Computed values

According to HSEsol, the (010) surface of Hf6CoPd2 (Amm2) (6.9 Å film) (remark: doubtful: it includes the strain energy of another functional's geometry) has a surface formation energy of 1.71 J/m².

According to r2SCAN, AgPd2Co (R-3m) has a Fermi-level DOS projected onto Co 3d orbitals (per eV per Co atom) of 1.43, a Fermi-level DOS projected onto Pd 4d orbitals (per eV per Pd atom) of 0.58 and a Fermi-level DOS projected onto Ag 4d orbitals (per eV per Ag atom) of 0.041.

At the r2SCAN level, Ra3PbS4O16 (Pm) shows a calculated minimum direct band gap of 5.54 eV and a calculated SOC-corrected band gap of 4.42 eV.

According to HSE06, an aluminum atom occupying a platinum lattice site (next to 12 Pt) in PdPt7 (Fm-3m) (1 out of 28) has an average DOS within approximately ±0.4 eV of the Fermi level of 1.004 states/eV per atom.

According to r2SCAN, IrLaAs (I4_1md) has a minimum Ir–As interatomic distance of 2.46 Å and a minimum La–As interatomic distance of 3.21 Å.

At the r2SCAN level, Y3O4Br (Cmcm) (at 300 kelvin) shows a κ_L of 6.2 W/mK, a monoisotopic lattice thermal conductivity of 6.3 W/mK, a phonon thermal conductivity for a grain size of 100 nm of 4.7 W/mK, a lattice thermal diffusivity of 3.1 mm²/s, a C_V of 1.98 MJ/(m³ K) and a heat-capacity-weighted anharmonic phonon linewidth as a percentage of frequency of 1.4.

According to r2SCAN+rVV10, PuLiRb2Cl6 (Fm-3m) has a conduction-band density-of-states effective mass of 13 m₀, a conduction band effective density of states N_c at room temperature of 1.2e+21 per cm³, an energy offset of the next same-spin conduction band of 0.00 eV, a DOS effective mass m*_DOS (holes) of 26 m₀, an effective density of states in the valence band at room temperature of 3.3e+21 per cm³ and a splitting between the top valence band and the next same-spin band of 0.23 eV.

According to r2SCAN+rVV10 shifted to the HSE06 gap, C2H8Ag2ClN5O3S2 (P-1) has a static refractive index n(0) of 1.87, an electronic contribution to the dielectric constant of 3.50, an optical constant n at 589 nm of 1.92, a long-wavelength birefringence of 0.253, a birefringence value (Δn) at λ = 589 nm of 0.278 and an Abbe no. of 25.

According to r2SCAN, GaPd3Ca2Ge4 (P-4m2) has a hyperbolic window width of 0.00 eV and a mean imaginary part of the interband dielectric function from 800 to 2500 nm of 34.

According to a dielectric-dependent hybrid + spin-orbit coupling, the BaxPb1−xZrO3 (x = 0.5)–BaxPb1−xSnO3 (x = 0.5) heterointerface (substrate: BaSnO3(001)) has a valence-band edge of Ba0.5Pb0.5ZrO3 above that of Ba0.5Pb0.5SnO3 of 0.696 eV, a calculated bandgap of Ba0.5Pb0.5ZrO3 of 4.29 eV and a calculated bandgap of Ba0.5Pb0.5SnO3 of 2.96 eV.

At the LDA level, Pd4YCaSi2P2 (P4mm) shows a volume per atom of 16.0 Å³/atom.

At the r2SCAN level, Au2Pd6BP (R-3) shows a L* value of 78, an a* coordinate in CIELAB color space of -1, a CIELAB yellow-blue coordinate b* of 2 and a CIE 1976 a,b chroma of 2.

At the r2SCAN + spin-orbit coupling level, PdCo4Zr (F-43m) shows a Zr orbital magnetic moment (spin quantization axis along a) of -0.013 μB, a Co orbital magnetic moment (spin quantization axis along a) of 0.082 μB and a Pd orbital magnetic moment (spin quantization axis along a) of 0.018 μB.

According to HSEsol, rhombohedral BiI3 (R-3) has a calculated minimum direct band gap of 3.13 eV. When BiI3 (R-3) is measured, the smallest direct gap is 1.96 eV (single crystal, spectroscopic ellipsometry).

At the r2SCAN level, In4Au4Mg3 (Immm) shows a R at λ = 450 nm of 75 %, a R at λ = 550 nm of 80 %, a R at λ = 633 nm of 83 % and a R at λ = 650 nm of 83 %.

According to r2SCAN, Ga2CuBa8 (C2/m) has a magnitude of the Ga quadrupole coupling constant of 16.5 MHz and a position of the highest-frequency peak in the gallium NQR spectrum of 9.05 MHz.